When C4H18Cl2CuN10O2 (space group P-1) is calculated with r2SCAN+rVV10, the magnetic moment is 0.00 μB/atom. We ran r2SCAN+rVV10 on melt-quenched amorphous GeSbTeS (atomic ratio Ge:Sb:Te:S = 19:36:28:17) (remark: a learned potential made the glass; this method failed its lab check; its conductivities tend to be low) and found that its Allen-Feldman thermal conductivity (100 K) is 0.136 W/(m K), its Allen-Feldman thermal conductivity (150 K) is 0.143 W/(m K), its Allen-Feldman thermal conductivity (200 K) is 0.145 W/(m K), its Allen-Feldman thermal conductivity (250 K) is 0.147 W/(m K), its Allen-Feldman thermal conductivity (400 K) is 0.148 W/(m K) and its Allen-Feldman thermal conductivity (500 K) is 0.148 W/(m K). When K3CuZn2F9 (space group C2/m) is calculated with r2SCAN+U, the magnetic moment is 0.00 μB/atom. We ran r2SCAN on LiYS2 (space group I-42d) and found that its formation energy is -1.89 eV/atom. We ran r2SCAN on η-carbide-type Zr3Zn3O and found that its magnetic moment is 0.05 μB/atom. When SrRhCl6 (space group R-3m) is calculated with SevenNet-l3i5 (machine-learned potential) (remark: doubtful: it relaxed to a cell whose proportions differ from the given one's by over 8%), the lowest optical phonon at the zone centre (negative if imaginary) is -42.91 cm⁻¹. We ran revPBE on diamond cubic silicon (space group Fd-3m) and found that its isotropic shear modulus is 62.1 GPa, its isotropic Young's modulus is 150 GPa, its isotropic Poisson's ratio is 0.209, its elastic constant C11 is 150 GPa, its elastic constant C12 is 54.0 GPa and its elastic constant C13 is 54.0 GPa. Experiment gives Si (Fd-3m) a shear modulus of 66.5 GPa, a Young's modulus of 163 GPa, a Poisson's ratio of 0.22 (polycrystal, polysilicon), a C11 of 165.8 GPa (single crystal, 300 K), a C12 of 64 GPa (single crystal, 300 K) and a C13 of 67.4 GPa (single crystal, sample axes, axes 1 and 2 not cube axes, laser ultrasonics group velocity). We ran HSE06 on a defect pair of Ga at the In position and F in an interstitial position in bixbyite indium oxide (remark: Ga_In–F_i can rearrange into a lower defect; F_i can rearrange into a lower defect) and found that its binding energy (positive if they attract) (Fermi level at mid-gap) is 0.16 eV, its binding energy (positive if they attract) (Fermi level at the conduction band's bottom) is 0.16 eV and its binding energy (positive if they attract) (between neutral defects) is 0.37 eV.